Simulation summary

Compound & Symmetry & System & Theory & Remark & Result & lab value \\
\hline
PbF$_{4}$ (lead fluoride) & I4/mmm, No. 139 & - & r2SCAN+rVV10 & - & mean electron effective mass 0.66 m_e & - \\
AuBrClINa$_{4}$ & P2/m, No. 10 & +0.8% uniaxial strain along [001] & DFT (r2SCAN) & - & lowest optical phonon at the zone centre (negative if imaginary) 37.28 cm⁻¹; mean electronic relative permittivity 3.456; long-wavelength refractive index (mean over directions) 1.859 & - \\
Ba-Sr-Pd-Ga compound BaSrPdGa & R3m, No. 160 & - & DFT-LDA & - & volume 33.3 Å³/atom & - \\
Pb5S2Se3 & I4/mmm & - & rev-vdW-DF2 & - & calculated smallest direct gap 0.379 eV & - \\
chalcopyrite AgGaS2 & I-42d & - & vdW-DF3-opt2 & - & volume 21.5 Å³/atom & volume 21.30 Å³/atom (diffraction) \\
Sc$_{2}$CoSi$_{2}$ (scandium cobalt silicide) & C2/m, No. 12 & (001) facet, terminated by Sc over Si & DFT (r2SCAN) & - & surface energy 1.53 J/m2 & - \\
BaFLiNb$_{2}$O$_{6}$ & I$\bar{4}$m2, No. 119 & - & DFT (r2SCAN) & - & electrons per atom (filled shells, F 2p) 5.8; band centre from the valence band top (filled shells, F 2p) -4.04 eV & - \\
orthorhombic GeS & Pnma, No. 62 & arsenic-on-germanium substitution (As$_{\mathrm{Ge}}$), in the growth that favours it most & r2SCAN+rVV10 with HSE06 band edges & - & formation energy with Fermi level in mid gap 1.15 eV & - \\
Mg-Cu-Ag compound Mg$_{4}$CuAg$_{3}$ & P4/mmm, No. 123 & - & DFT (r2SCAN) & - & interband ε2 (3 eV) 3.9; interband ε2 (5 eV) 2.5 & - \\
r-BS & - & B/S site exchange, charge: 0 & r2SCAN+rVV10 & - & energy to exchange two nearby atoms 4.79 eV & - \\
La-Ni-Pd compound La$_{3}$NiPd & C2/m, No. 12 & (100) facet, terminated by La over Pd & DFT (r2SCAN) & - & work function 2.70 eV & - \\
RbCeBr5 & C2/c & - & r2SCAN+rVV10 shifted to the HSE06 gap & - & calculated onset above band gap 0.05 eV; onset of direct absorption at 10 per μm 2.56 eV; direct absorption at 589 nm 0.00 per μm; efficiency of an ideal solar cell 0.5 μm thick by direct absorption 15.3 % & - \\
Ca$_{5}$Si$_{3}$ (calcium silicide) & I4/mcm, No. 140 & - & DFT (r2SCAN) & - & plasma frequency 0.83 eV; rms Fermi velocity 1.78 ×10⁵ m/s; resistivity times mean free path 159 ×10⁻¹⁶ Ω m²; lowest plasma frequency 0.75 eV; highest plasma frequency 0.87 eV; resistivity times mean free path along best axis 158 ×10⁻¹⁶ Ω m² & - \\
ZrAuF$_{6}$ (zirconium gold fluoride) & P$\bar{1}$, No. 2 & - & rVV10 & without LO-TO splitting & highest zone-center phonon frequency 580 cm-1 & - \\
As$_{4}$Ge$_{2}$Sr$_{3}$ & P2$_{1}$/c, No. 14 & - & r2SCAN+rVV10 & without LO-TO splitting & highest zone-center phonon frequency 281 cm-1 & - \\
Th2SbON & I-4m2 & - & DFT (r2SCAN) & - & bulk over shear modulus 2.15; longitudinal sound speed 4.18 km/s; transverse sound speed 2.24 km/s; mean sound speed 2.50 km/s; Debye temperature 269 K; minimum lattice thermal conductivity 0.63 W/(m K) & - \\